Q: What does DFT (PBE) give for TmMgPt2 (space group Fm-3m)?
A: The K0 is 114 GPa.

Task: estimate the r²SCAN+rVV10 result for Rh2UO6 (space group P-31m).
Answer: net spin moment 0.00 Bohr magnetons per atom

Task: estimate the r²SCAN+D4 result for AgHg2AsCl2 (space group I-42d).
Answer: net spin moment 0.00 Bohr magnetons per atom

As measured, Fe3Se4 (C2/m) has a saturation moment per atom of 0.1671 μB (powder, experimental value quoted from Tewari 2020).
Q: What does DFT (r2SCAN) give for Fe3Se4 (space group P-42m)?
A: The net spin moment is 0.00 Bohr magnetons per atom.

In experiments on unstrained GaN (P63mc), the volume is 11.52 Å³/atom (diffraction).
Q: What does Stillinger-Weber (force field) give for wurtzite GaN (space group P63mc) (-2% uniaxial strain along [0001])?
A: The V/N is 11.4 Å3/atom.

Q: What does DFT (PBEsol) give for TaWSi4 (space group P4/mmm)?
A: The electronic DOS in a window of about ±0.2 eV centered on the Fermi energy is 0.212 states/eV per atom, the orientationally averaged unscreened plasma frequency is 3.843 eV, the Drude ħω_p (ab-plane component) is 4.445 eV, the unscreened plasma frequency along c is 2.188 eV, the orientation-averaged ρλ product is 22.73 10⁻¹⁶ Ω m² and the in-plane ρλ product is 17.12 10⁻¹⁶ Ω m².

Q: What does DFT (r2SCAN) give for VTiC (space group R3m)?
A: The in-plane ρλ product is 10.11 10⁻¹⁶ Ω m² and the bulk resistivity × MFP, c direction is 7.676 10⁻¹⁶ Ω m².

When TlF (Pbcm) is measured, the density is 8.23 g/cm³ (277 K) and the cohesive energy is 3.02 eV per atom (heats of formation).
Q: What does r²SCAN+rVV10 give for TlF (space group Pmmn)?
A: The ρ is 8.68 g/cm3, the energy relative to the most stable decomposition products is 19 meV atom⁻¹ and the atomisation energy per atom is 3.49 eV atom⁻¹.

Q: What does DFT (PBE) give for RbReO4 (space group I41/a)?
A: The net spin moment is 0.00 Bohr magnetons per atom.

Task: estimate the derived from r²SCAN and from harmonic phonons (PBEsol) result for O3-LiCoO2.
Answer: volumetric heat capacity at 298 K (PBEsol, harmonic approximation) 3.76 MJ/(m³·K)

Task: estimate the DFT (r2SCAN) result for CaRhAs (space group Pnma).
Answer: ρ 6.44 g/cm3, atomisation energy per atom 4.44 eV atom⁻¹ and density of states at the Fermi level 0.44 per eV per atom

Task: estimate the MACE-MPA-0 (machine-learned potential) result for MgCdIn3AlO8 (space group R3m).
Answer: V/N 12.9 Å3/atom

Task: estimate the r²SCAN+rVV10 result for Zr5Ti9S28 (space group P2/m).
Answer: V/N 20.6 Å3/atom

Q: What does r²SCAN+rVV10, averaged at 300 K give for K2TeI6 (space group P2_1/c)?
A: The ⟨mh*⟩ is 1.56 mₑ.

Q: What does DFT (PBE) give for Au2SnIn (space group P3m1) (remark: doubtful: it includes the strain energy of another functional's geometry)?
A: The formation energy is 0.00 eV atom⁻¹.

Q: What does DFT (r2SCAN) give for WIrPt (space group Pnma)?
A: The V/N is 14.9 Å3/atom.